r2SCAN meta-GGA gives tetragonal Ba4O10Sn3 in I4/mmm, tetragonal a strongest infrared line of 250 cm-1, a strongest infrared line's intensity of 3302 km/mol, a total infrared intensity of 13095 km/mol and a highest polar longitudinal frequency of 699 cm-1.

r2SCAN meta-GGA predicts that orthorhombic CoNi2 in Pnma, orthorhombic has a states at the Fermi level per eV per atom of its element (Co 3d) of 0.72 and a states at the Fermi level per eV per atom of its element (Ni 3d) of 0.49.

r²SCAN+rVV10 gives P42/nmc zirconia(001) on top of Pnma Sr3SiO(010) a work of separation of 1.18 J/m², a shortest distance across of 1.99 Å and an interface dipole of 1.33 eV.

r²SCAN+rVV10 predicts that monoclinic GeSe2Sr in C2/c, monoclinic has an elastic constant (C46) of 1.0 GPa.

r2SCAN meta-GGA gives Ti2NbSi6 in C222 (remark: metallic, and in good metals electrons carry most of the heat) a bulk over shear modulus of 1.15, a longitudinal sound speed of 8.68 km/s, a transverse sound speed of 5.51 km/s, a mean sound speed of 6.06 km/s, a Debye temperature of 745 K and a minimum lattice thermal conductivity of 1.9 W/(m K).

r²SCAN+rVV10 gives Rb2Pb2S3 in C2/c an energy above hull of 0.0 meV/atom, a cohesive energy of 3.40 eV/atom, a density of 5.07 g/cm³ and a formation energy with spin-orbit coupling of -0.915 eV/atom.

r2SCAN meta-GGA gives orthorhombic BiPd6Sb in Pmma, orthorhombic a states at the Fermi level per eV per atom of its element (Pd 4d) of 0.39, a states at the Fermi level per eV per atom of its element (Bi 6s) of 0.13, a states at the Fermi level per eV per atom of its element (Bi 6p) of 0.47, a states at the Fermi level per eV per atom of its element (Sb 5s) of 0.17 and a states at the Fermi level per eV per atom of its element (Sb 5p) of 0.49.

r²SCANh gives SmRh2 in Fd-3m a volume of 18 Å³/atom. As measured, SmRh2 (Fd-3m) has a volume of 17.86 Å³/atom (diffraction).

r²SCAN shifted to the HSE06 gap gives tetragonal AsKLi2S4 in I-42m, tetragonal an onset of direct absorption at 1 per μm of 3.72 eV, a computed onset above band gap of 0.76 eV, an onset of direct absorption at 10 per μm of 4.28 eV, a direct absorption at 589 nm of 0.00 per μm and an efficiency of an ideal solar cell 0.5 μm thick by direct absorption of 0.9 %.

DFT (PBEsol) gives monoclinic As2SeTe2 in P21/m, monoclinic (remark: without LO-TO splitting) a top optical phonon of 220 cm-1.

HSE06 hybrid DFT gives Ge on Si's site next to Si on C's site in 4H-SiC in P63mc (remark: Ge_Si–Si_C(0) can rearrange into a lower defect; shallow levels aren't counted) a lowest stable charge of 0 e.

r²SCAN+D3(BJ) predicts that cubic CdMoO6Sr2 in Fm-3m, cubic (remark: doubtful) has a hole mass (harmonic mean over directions) of 0.621 m_e.

r2SCAN meta-GGA gives tetragonal CoIrLa2N in P4/mmm, tetragonal an energy of formation of -0.8 eV/atom.

r2SCAN meta-GGA gives Pd9In2Bi in P4/mmm a states at the Fermi level per eV per atom of its element (Pd 4d) of 0.54, a states at the Fermi level per eV per atom of its element (In 5s) of 0.17, a states at the Fermi level per eV per atom of its element (In 5p) of 0.19, a states at the Fermi level per eV per atom of its element (Bi 6s) of 0.022 and a states at the Fermi level per eV per atom of its element (Bi 6p) of 0.30.

r2SCAN meta-GGA predicts that BaAu2SnSe4 in P422 has a volume of 29 Å³/atom.

r²SCAN+rVV10 predicts that P-3m1 Ta2C(0001) on P63/mmc Ta2AlC(0001) has a work of separation of 7.02 J/m², a shortest distance across of 3.01 Å and a contact potential of -0.0956 eV.